Calculated properties

Compound & Symmetry & Theory & Remark & ΔHf [eV/atom] & expt. \\
\hline
LaNi & Cmcm, no. 63 & r2SCAN+rVV10 & - & -0.25 & formation enthalpy = -0.257 eV/atom (CrB type) \\
Nb3W5 & Im-3m & PET-OMat-S (machine-learned potential) & - & -0.03 & - \\
Li4Fe3GaO8 & R-3m, no. 166 & HSE06 & - & -1.93 & - \\
NiPd6Cu5 & Cmmm, no. 65 & r2SCAN & - & -0.10 & - \\
PtCoGeSi & P4mm, no. 99 & RPA@r2SCAN & - & -0.23 & - \\
LiTiOF3 & P21, no. 4 & r2SCANh & - & -3.50 & - \\
WMo2Ni3Pd3 & Pmmm, no. 47 & r2SCAN & - & -0.03 & - \\
Ga2Ge7 & Pmna, no. 53 & r2SCAN & - & 0.03 & - \\
Ba4Ru3O10 & I4/mmm, no. 139 & r2SCAN & - & -2.14 & - \\
Sb14Te3 & P-3m1 & r2SCAN+D4 & - & 0.01 & - \\
Ni3(PO4)2 & P-1, no. 2 & r2SCAN+U & - & -1.94 & - \\
La4Y4Sc7AlO24 & P1 & r2SCAN & - & -3.80 & - \\
Na6IrO6(O2) & P-1, no. 2 & r2SCAN & - & -1.29 & - \\
WSe2 & P63/mmc, no. 194 & HSE06+D3 & - & -0.64 & formation enthalpy = -190 kJ/mol (at 298 K) \\
RuIrAu2 & I-4m2, no. 119 & SevenNet-0 (machine-learned potential) & - & 0.46 & - \\
BaZnPbGa2 & Imm2 & r2SCAN+SOC & - & -0.40 & - \\
antifluorite Mg2Ge & Fm-3m, no. 225 & MS0 & - & -0.27 & formation enthalpy = -120 kJ/mol (most negative of the published measurements) \\
Cu2CdGeTeSe3 & Cm & r2SCAN+rVV10 & - & -0.34 & - \\
ordered InSb0.75As0.25 & P-43m, no. 215 & r2SCAN+rVV10 & - & -0.23 & - \\
ordered ZnS0.25Te0.75 & Cm, no. 8 & HSE06 & doubtful: it includes the strain energy of another functional's geometry & -0.65 & - \\
Zr2NiP & Amm2 & r2SCAN & - & -1.06 & - \\
MgYPdCu & F-43m, no. 216 & MS2 & - & -0.44 & - \\
Ru2Mn & P-3m1, no. 164 & LDA & not the ground state; doubtful & 0.34 & - \\
HfZr2NbN4 & Pmmm, no. 47 & SevenNet-l3i5 (machine-learned potential) & - & -1.56 & - \\